Calculated properties

formula  space group  case  method  remark  result  experiment
calcium hafnium oxide  #127  -  r2SCAN  -  formation energy relative to the convex hull 71 meV per atom; energy of cohesion 6.98 eV atom⁻¹; crystallographic density Dx 6.83 g cm⁻³; formation energy per atom including spin-orbit coupling -3.581 eV atom⁻¹  CaHfO3 (Pnma): formation enthalpy = -3.687 eV/atom (298 K)
NbNi6Cd  P4/mmm  -  PET-OMat-S (machine-learned potential)  -  VRH shear modulus G 77.10 GPa; Hill-averaged Young's modulus 201.5 GPa; elastic tensor component C11 246.6 GPa; elastic tensor component C12 140.2 GPa; elastic tensor component C13 138.5 GPa; elastic tensor component C33 238.4 GPa  -
AlCa3O  #221  uniaxial strain ∥ [110]: +0.5%  LDA  -  softest optical mode frequency at q = 0 (negative if unstable) 145.6 cm⁻¹  -
vacancy-ordered double perovskite cesium hexaiodostannate(IV)  -  -  r²SCAN+rVV10  -  formation energy relative to the convex hull 0.0 meV per atom; energy of cohesion 2.61 eV atom⁻¹; crystallographic density Dx 4.86 g cm⁻³; formation energy per atom including spin-orbit coupling -1.075 eV atom⁻¹  -
WSi2  Pnma  +1.6% biaxial strain in the (001) plane  PBEsol  -  atomic volume 14.4 Å3/atom  unstrained WSi2 (I4/mmm): volume = 13.48 Å³/atom (diffraction)
CuCa2F6  #64  at 300 kelvin  r2SCAN  -  lattice heat conductivity 3.6 W/mK; lattice thermal conductivity κl in the absence of isotopic disorder 3.6 W/mK; lattice thermal conductivity at a grain size of 100 nm 2.8 W/mK; lattice component of thermal diffusivity 1.3 mm²/s; volumetric heat capacity at constant volume 2.78 MJ/(m³ K); anharmonic phonon line width in % of frequency (heat-capacity-weighted average) 3.5  -
ZnPt9Ta2  #123  -  r2SCAN  -  imaginary part of the interband dielectric function at 3 eV 28; imaginary part of the interband dielectric function at 5 eV 8.4  -
UCm6O12  #148  -  r2SCAN  -  conduction-band density-of-states effective mass 22 mₑ; NC (300 K) 2.5e+21 per cm³; energy offset of the next same-spin conduction band 0.68 eV; hole effective mass 14 mₑ; hole density-of-states effective mass 13 mₑ; 300 K effective density of valence-band states NV 1.2e+21 per cm³  -
Sn2CuAs3  #9  -  r²SCAN+rVV10  -  elastic modulus c46 -10.3 GPa  -
PuPbBa2S5  #36  -  r²SCAN+rVV10  -  magnetization M 0.00 μB/atom  -
sodium trihydrogen selenite (102) surface  #14  -  r²SCAN+rVV10  -  surface energy 0.26 J m⁻²  -
EuKSiS4  #4  -  LAK  -  formation energy from the elements -1.46 eV atom⁻¹  -
Cu4TiSc (001) surface  #123  Sc termination above Cu and, on the other side, Cu termination above Cu and Ti  r2SCAN  -  average surface energy 1.93 J m⁻²; mean surface stress (fxx + fyy)/2 (tension positive) 1.8 N/m  -
Li2PtO3  C2/m  -  r2SCAN  -  cohesive energy with SOC 4.31 eV atom⁻¹  -
ZnCd5S3Te3  #8  neutral native Cd interstitial, 36-atom cell, μi = μi(pure element)  SCAN+rVV10  doubtful: it includes the strain energy of another functional's geometry  E_form 1.89 eV  -
CdY2Ge2  #127  p-type carriers  HSE06+SOC  -  absolute Seebeck coefficient S(T = 300 K) at doping level N = 1e+18 cm⁻³ -1 μV K⁻¹; absolute Seebeck coefficient S(T = 300 K) at doping level N = 1e+19 cm⁻³ -1 μV K⁻¹; absolute Seebeck coefficient S(T = 300 K) at doping level N = 1e+20 cm⁻³ -1 μV K⁻¹; absolute Seebeck coefficient S(T = 300 K) at doping level N = 1e+21 cm⁻³ 0 μV K⁻¹  -
Au2Ir3La6  #12  -  r2SCAN  -  NN La–Ir separation 2.83 angstrom; NN La–Au separation 3.16 angstrom  -
InMg3N3  #194  -  r2SCAN  -  atomic volume 12.5 Å3/atom  -
Bi4Pd5Mg4  #160  -  r2SCAN  -  calculated E_gap 0.00 eV  -
HfWB2  Amm2  -  r2SCAN  -  avg. Bader charge (Hf) 1.60 e; avg. Bader charge (W) 0.38 e; avg. Bader charge (B) -0.99 e  -
La2Pt4AuGe3  P-4m2  -  r2SCAN  -  wavelength of the dip in reflectivity 600 nm; reflectance at the dip minimum 43 %  -
Sr3Ag2Zn2P4  P-3m1  -  HSE06  -  elastic tensor component C44 36.29 GPa; isotropic Poisson ratio (VRH) 0.234; longitudinal wave velocity of the polycrystalline aggregate 4.854 km s⁻¹; transverse sound velocity vt of the polycrystalline aggregate 2.862 km s⁻¹; Debye temperature from elastic wave velocities 334.8 K  -
LuCd4O10B3  #8  -  r2SCAN  -  calculated E_gap 2.64 eV  -
V4Y3LaO16  #21  -  r2SCAN  -  powder SHG coefficient 0.23 pm/V; max. d_SHG (all polarizations parallel) 0.32 pm/V; Miller δ 0.009 pm/V  -
RhCoZr2As2  #6  -  r2SCAN  -  energy separation between the two highest valence bands 0.01 eV  -
FeCuKS2  #119  -  HSE06  -  calculated direct band gap 2.74 eV  -
HgFrF4  #15  -  r2SCAN  -  NN Hg–F separation 2.04 angstrom; NN Fr–F separation 3.04 angstrom  -
bixbyite In2O3  Ia-3  -  r²SCANh  -  static dielectric constant ε0 10.2  -
AlZn2CaSi (100) surface  #119  6.0 Å thick  HSE06  -  work function Φ 3.98 eV  -
MnTi2Si2  #71  -  r2SCAN  -  free-carrier plasma energy without interband screening 2.09 eV; minimum unscreened plasma energy over polarizations 1.79 eV; lowest volume plasmon energy Ep 18.78 eV; solar absorptance at zero transmittance 45 %; T_vis of a 10 nm film 25 %; width of the energy range where the principal components of Re ε differ in sign 0.00 eV  -
cubic perovskite sodium magnesium trifluoride  -  -  r2SCAN  -  atomic volume 11.8 Å3/atom  NaMgF3 (Pnma): volume = 11.18 Å³/atom (150 K, diffraction)
cadmium monoxide  #160  -  LAK  -  calculated E_gap 0.27 eV  CdO (phase not stated): optical gap = 2.1 eV (table mostly from optical gaps)